Calculated properties

## α-Sr3(PO4)2 in #166
first-order quasi-harmonic phonons in HSE06 (with r2SCAN's k-mesh correction) results
HSE06 direction-averaged linear CTE at room temperature: 17.5 10⁻⁶/K
mean linear thermal expansion coefficient from 300 to 1000 K calculated with HSE06: 18.6 10⁻⁶/K
Grüneisen γ (300 K, HSE06): 1.98
isochoric temperature derivative of pressure at room temperature from the HSE06 hybrid functional: 4.45 MPa/K
Reuss bulk modulus BR at room temperature (HSE06): 79.8 GPa
heat capacity at constant pressure at 300 K by HSE06: 235 J/(mol K)
observed: bulk modulus 89.5 GPa (powder, room-temperature synchrotron XRD in multianvil press to 20 GPa)